For carbon, the electron affinity is 122 kJ/mol. For strontium, the electron affinity is 5.0 kJ/mol. Ytterbium has no positive electron affinity: its atomic anion is unbound. What is the electron affinity of mercury? It is zero or negative, since the atom doesn't bind an extra electron.